DFT results

Cu2AgSn4 (space group #166); r²SCAN; volume: 21.3 Å³ per atom
Ba2AgBi2 (space group #12); r²SCAN+rVV10; mean Bader basin volume (Ba): 30.6 Å³; mean Bader basin volume (Ag): 28.5 Å³; mean Bader basin volume (Bi): 46.3 Å³
PtMg2 (space group #225); r²SCAN; highest zone-centre vibration of the computed cell: 307.9 cm⁻¹
BeAg2SnSe4 (space group #121), under biaxial strain of +2% in the (001) plane, other dimensions fixed; LDA; density of states within about 0.2 eV of the Fermi level: 0.145 states/eV per atom
Zr3Nb3Pt2 (space group #155); GGA-PBEsol; computed band gap: 0.00 eV
RbLi2PBr6 (space group #148); GGA-PBEsol; lowest optical phonon at the zone centre (negative if imaginary): 41.86 cm⁻¹; mean electronic relative permittivity: 3.681; long-wavelength refractive index (mean over directions): 1.919; birefringence (extraordinary less ordinary index): -0.293
C2H8AuBrN4S2 (space group #15); r²SCAN + spin-orbit coupling; valence spin splitting: 0.00 meV; valence spin splitting coefficient α: 0.00 eV Å; conduction spin splitting: 0.00 meV; conduction spin splitting coefficient α: 0.00 eV Å
Co2Pt (space group #62); r²SCAN; shear modulus: 96.1 GPa; Young's modulus: 251 GPa; Poisson ratio: 0.31; density: 13.8 g/cm³; hydrostatic bulk modulus: 219 GPa; universal anisotropy index: 1.2
Si2CN4 (space group Aea2), -2.4% uniaxial strain along [100]; HISS; volume: 12.8 Å³ per atom
indium bismuthide/β-Ga2O3(001) interface; r²SCAN; interface energy: 1.06 J/m²
ordered Hf0.5Zr0.5Cu (space group #123); r²SCAN; elastic constant (C11): 177 GPa; elastic constant (C12): 108 GPa; elastic constant (C13): 103 GPa; elastic constant (C33): 180 GPa; elastic constant (C44): 50.5 GPa; elastic constant (C66): 52.2 GPa
ordered In0.25Al0.75P (space group #6); LDA; hole mass (harmonic mean over directions): 0.371 m_e
Sr2MnHfS5 (space group Cmc21), at 300 K; r²SCAN; lattice thermal conductivity: 1.4 W/(m K); isotopically pure lattice thermal conductivity: 1.5 W/(m K); lattice thermal conductivity in 100 nm grains: 1.1 W/(m K); lattice thermal diffusivity: 0.88 mm²/s; isochoric heat capacity: 1.65 MJ/(m³ K); heat capacity weighted anharmonic linewidth percent of frequency: 3.2
Mg8Zn2Ga (space group #12); r²SCAN; permittivity at 633 nm (ε1): -29; permittivity at 633 nm (ε2): 27
Mg8RuAg2 (space group C2/m); r²SCAN; resistivity times mean free path along worst axis: 28.4 ×10⁻¹⁶ Ω m²
Mo7C2 (space group #31); r²SCAN; formation energy: -0.06 eV per atom
TiCoRhGa (space group #216); r²SCAN + spin-orbit coupling; magnetic anisotropy constant: -0.41 MJ/m³; magnetic anisotropy energy: -0.13 meV per magnetic atom
La3YBi3 (space group P213); r²SCAN+rVV10; site moments (Y): 0.32 μB; site moments (Bi): -0.03 μB
TaCoB3 (space group #63); r²SCAN; nearest neighbours (B–B): 1.78 Å; nearest neighbours (Co–B): 1.99 Å; nearest neighbours (Ta–B): 2.38 Å
MgGeN2 (magnesium germanium nitride) (space group #122); Slack's formula on r²SCAN's elastic constants; lattice thermal conductivity at 300 K by Slack's formula: 18.4 W/(m K)
Rh3IrPt4 (space group C2/m); HSE; computed band gap: 0.00 eV
RbAg2AsO4 (space group #121); r²SCAN; mean Bader basin volume (Rb): 22.3 Å³; mean Bader basin volume (Ag): 20.1 Å³; mean Bader basin volume (As): 7.9 Å³; mean Bader basin volume (O): 14.2 Å³
MgTi2O4 (space group #1); r²SCAN+U; elastic constant (C11): 251 GPa; elastic constant (C12): 122 GPa; elastic constant (C13): 109 GPa; elastic constant (C22): 256 GPa; elastic constant (C23): 123 GPa; elastic constant (C33): 286 GPa
ScZrSeS (space group #160); r²SCAN; width of hyperbolic range: 0.00 eV; mean interband ε2 from 800 to 2500 nm: 27
hexagonal close-packed lutetium; GGA-PBEsol; isotropic shear modulus: 35.7 GPa; isotropic Young's modulus: 86.7 GPa; isotropic Poisson's ratio: 0.214; elastic constant C11: 99.6 GPa; elastic constant C12: 29.5 GPa; elastic constant C13: 23.6 GPa; vs experiment: shear modulus 27.2 GPa (single crystal, Hill average of measured single-crystal constants), Young's modulus 68.4 GPa (hcp, 300 K), Poisson's ratio 0.261 (polycrystal, 295 K), C11 86.23 GPa (hcp, single crystal, 300 K), C12 32 GPa (hcp, single crystal, 300 K, adiabatic), C13 28 GPa (hcp, single crystal, 300 K, adiabatic)
NaCl-type strontium oxide, +1.6% equibiaxial strain in (001); DD-r²SCANH; computed band gap: 6.00 eV; vs experiment: unstrained SrO (Fm-3m): band gap 5.8 eV
PbCdSn2Se4 (space group #12); M06-2X; computed smallest direct gap: 3.036 eV
scheelite-type bismuth arsenate; r²SCAN; bulk over shear modulus: 3.33; longitudinal sound speed: 5.13 km/s; transverse sound speed: 2.38 km/s; mean sound speed: 2.68 km/s; Debye temperature: 342 K; minimum lattice thermal conductivity: 1.0 W/(m K)
BaSi2P2 (space group P42mc); HSE06 + spin-orbit coupling; undoped conductivity over relaxation time (900 K): 0.0019 ×10¹⁸ per Ω m s
Ca2Ti2SnO8 (space group C2/m), holes; r²SCAN + spin-orbit coupling; Seebeck coefficient at 600 K (doping 1e+18 per cm³): 842 μV/K; Seebeck coefficient at 600 K (doping 1e+19 per cm³): 644 μV/K; Seebeck coefficient at 600 K (doping 1e+20 per cm³): 446 μV/K; Seebeck coefficient at 600 K (doping 1e+21 per cm³): 249 μV/K
Fr2IrCl6 (space group #225); r²SCAN+rVV10; formation energy: -1.52 eV per atom
BaTiCuAs2 (space group I-4m2); r²SCAN; absorption of a small sphere in water (400 to 700 nm): 10 μm²/μm³; absorption of a small sphere in water (700 to 1350 nm): 4.7 μm²/μm³